Benchmark for Ta2AlC MAX phase (P63/mmc)

Lattice constant a
- calculated, AM05: 3.061 Å
- calculated, SCAN: 3.062 Å
- calculated, revPBE: 3.103 Å
- calculated, RPBE: 3.107 Å
- calculated, HSEsol: 3.064 Å
- calculated, HSE: 3.081 Å
- calculated, r²SCAN: 3.075 Å
- calculated, LDA: 3.049 Å
- calculated, GGA-PBEsol: 3.067 Å
- calculated, PBE0: 3.079 Å
- calculated, optB86b-vdW: 3.082 Å
- calculated, rVV10: 3.107 Å
- calculated, r2SCAN+D4: 3.07 Å
- calculated, vdW-DF-cx: 3.073 Å
- measured: 3.08 Å (powder, X-ray diffraction)
- measured: 3.075 Å
- measured: 3.07 Å (MAX phase)
- measured: 3.079 Å (polycrystal, experiment)

Debye temperature
- calculated, r²SCAN: 453 K
- calculated, HSE: 452.2 K
- calculated, GGA-PBEsol: 456.1 K
- calculated, PET-MAD-S 1.6 (machine-learned potential): 403.1 K
- measured: 326 K (211 MAX phase, calorimetric)

Shear modulus
- calculated, PBE+D3: 132 GPa
- calculated, RPBE: 120 GPa
- calculated, PBE0: 113 GPa
- calculated, GGA-PBEsol: 131 GPa
- calculated, GGA-PBE: 124 GPa
- calculated, r2SCAN+D3: 133 GPa
- calculated, LDA: 134 GPa
- calculated, r2SCAN0: 128 GPa
- calculated, r²SCAN: 129 GPa
- calculated, rev-vdW-DF2: 125 GPa
- calculated, OFR2: 125 GPa
- calculated, AM05: 133 GPa
- calculated, HSE: 128.8 GPa
- calculated, SCAN: 128 GPa
- measured: 121 GPa (211 MAX phase)

Poisson's ratio
- calculated, GGA-PBE: 0.238
- calculated, SCAN: 0.246
- calculated, BEEF-vdW: 0.239
- calculated, rVV10: 0.243
- calculated, PBE+D3: 0.237
- calculated, revPBE+D3: 0.236
- calculated, PBE0: 0.268
- calculated, B3LYP: 0.263
- calculated, r²SCAN: 0.242
- calculated, GGA-PBEsol: 0.237
- calculated, vdW-DF-cx: 0.24
- calculated, LDA: 0.24
- calculated, HSE: 0.241
- calculated, r2SCAN+rVV10: 0.243
- measured: 0.2 (211 MAX phase)

Young's modulus
- calculated, vdW-DF2: 266 GPa
- calculated, B3LYP: 270 GPa
- calculated, PET-MAD-S 1.6 (machine-learned potential): 252.2 GPa
- calculated, LDA: 333 GPa
- calculated, SCAN: 319 GPa
- calculated, GGA-PBE: 306 GPa
- calculated, rVV10: 298 GPa
- calculated, MS2: 328 GPa
- calculated, PBE0: 286 GPa
- calculated, HSE: 320 GPa
- calculated, r²SCAN: 321 GPa
- calculated, GGA-PBEsol: 323 GPa
- calculated, LAK: 319 GPa
- calculated, r2SCANh: 317 GPa
- measured: 292 GPa (polycrystal, experiment)

Heat capacity at 300 K
- calculated, r²SCAN: 82.8 J/(K mol Ta2AlC)
- measured: 94 J/(mol K) (heat capacity, ceramic, 298 K)
- measured: 93.6 J/(mol K) (heat capacity, polycrystal, 298 K, experiment)